First-principles data

At the DFT-r2SCAN level, CoNi2H2 (#164) shows a highest magnetic moment on any atom of 1.51 Bohr magnetons, a magnetization of 0.73 T, a magnitude of the spin polarization at the Fermi level of 69 % and a FM stabilisation energy against the most favourable competing order of 29 meV per magnetic atom.
According to DFT-r2SCAN, ScMo2C3 (Immm) has an atomic volume of 10.7 Å³/atom.
According to WC, RuIr (#221) has a calculated VBM–CBM gap of 0.00 eV.
According to DFT-r2SCAN, Be3TaBO7 (R3m) has an ε_∞ of 3.49, a frequency of the lowest-lying optic mode at the zone centre of 191 1/cm and a max. Gamma-point phonon frequency (incl. LO/TO splitting) of 1111 1/cm.
At the DFT-PBE level, Ti2MoIr3Ga3 (#167) shows a calculated density of 12.09 g/cm^3, an E_hull (compound itself excluded from the hull) of 24 meV per atom, a cohesive energy E_c of 5.75 eV/atom and a density of states at the Fermi energy of 0.55 per eV per atom.
According to DFT-HSE06, calcium chloride (#122) has a formation energy from the elements of -2.38 eV/atom. As measured, CaCl2 (Pnnm) has a formation enthalpy of -795.1 kJ/mol (298 K, Kubaschewski thermochemical tables).
According to HSE06@PBE, CuPt-ordered Ga2PAs(11-20) surface (thickness t = 3.9 Å) has a surface ionization potential (IP) of 5.78 eV.
At the PET-OMAD-S (machine-learned potential) level, Ti2Ag (#139) (under biaxial strain of +3% in the (001) plane, other dimensions fixed) shows an E_strain of 18.46 meV per atom and a ⟨σ_∥⟩ (tension positive) of 5.641 GPa.
At the r²SCAN, for one domain at 0 K level, ZrSnO4 (#30) shows an abs(d_33) of 3.7 pC/N.
At the PET-MAD-S 1.6 (machine-learned potential) level, W4Al2CN (#164) shows a lowest ω_opt(Γ) (< 0 if imaginary) of 50.31 1/cm.
At the DFT-PBE level, rubidium chloride (#221) (cell parameters taken from CsCl) shows an average electronic part of the relative permittivity of 2.410, a static refractive index n(0) averaged over directions of 1.552 and a refractive index difference n_e − n_o of 0.000. Experimentally, unstrained RbCl (Fm-3m) has an electronic permittivity of 2.19 and a refractive index of 1.465 (at 10000 nm).
At the DFT-PBEsol level, MgAg2 (#63) (pressure: 12 GPa) shows a lowest ω_opt(Γ) (< 0 if imaginary) of 78.01 1/cm.
According to DFT-r2SCAN, MgMnAl2O6 (#146) has a net magnetic moment μ of 0.30 μB per atom.
According to r²SCAN with spin-orbit coupling, Zn2SeBr2 (#115) has a VBM spin splitting (r2SCAN) of 1 meV, a r2SCAN-calculated Rashba SOC parameter α of the VB edge of 0.11 eV Å, a conduction-band-edge spin splitting calculated with r²SCAN of 0.000 meV, a Rashba parameter at the conduction band minimum (r2SCAN) of 0.05 eV Å and a valence-band-edge valley splitting calculated with r²SCAN of 0.000 meV.
According to DFT-r2SCAN, BaAu2 (#191) ((10-10) biaxial strain, ε = +0.5%) has a N(E) within ~0.2 eV of E_F of 0.319 states/eV per atom, an average electron speed at the Fermi level of 6.239 10⁵ m/s, a directionally averaged bare plasma frequency of 4.180 eV, a directionally averaged resistivity–mean free path product of 24.22 10⁻¹⁶ Ω m², an E_strain of 0.237 meV per atom and a ⟨σ_∥⟩ (tension positive) of 0.281 GPa.
At the DFT-PBEsol level, HfTi2N3 (#164) shows a N(E) within ~0.2 eV of E_F of 0.354 states/eV per atom, a VRH shear modulus G of 186.6 GPa, an E_VRH of 459.4 GPa, an elastic tensor component C11 of 518.9 GPa, an elastic tensor component C12 of 138.8 GPa and an elastic tensor component C13 of 188.7 GPa.
At the DFT-r2SCAN level, Cr3O5 (#15) shows a calculated density of 5.15 g/cm^3, an E_hull (compound itself excluded from the hull) of 24 meV per atom, a cohesive energy E_c of 5.40 eV/atom and a density of states at the Fermi energy of 0.16 per eV per atom.
At the DFT-r2SCAN level, Li2MgCl4 (#74) shows a bulk modulus K of 32 GPa.
According to DFT-PBEsol, L12 TiPt3 has an atomic volume of 14.8 Å³/atom. When it is measured, the volume is 14.80 Å³/atom (diffraction).
At the PET-OMAD-S (machine-learned potential) level, L12 Pt3Sn (#221) (pressure: 9 GPa) (remark: without LO-TO splitting) shows a top zone-centre optical mode of 192 1/cm.
At the WC level, WMo(110) surface (#123) (thickness t = 9.0 Å) (remark: doubtful) shows a N(E) within ~0.2 eV of E_F of 0.883 states/eV per atom.
According to r²SCAN+rVV10, demicheleite-(Cl) (bismuth sulfochloride) has a formation energy from the elements of -0.83 eV/atom. Measurements on it find a formation enthalpy of -207.5 kJ/mol (powder, 298 K, decomposition pressure measurements).
At the r²SCAN+U level, CsAgMnF7 (#11) (remark: the magnetic order is undecided) shows a net magnetic moment μ of 0.00 μB per atom.
At the DFT-PBEsol level, Rb substituting for K (4-fold site) in K3TaO8 (I-42m) (1 in 6) shows a calculated max. energy gap near E_F of 3.271 eV and a calculated energy gap between occupied and unoccupied states of 3.271 eV.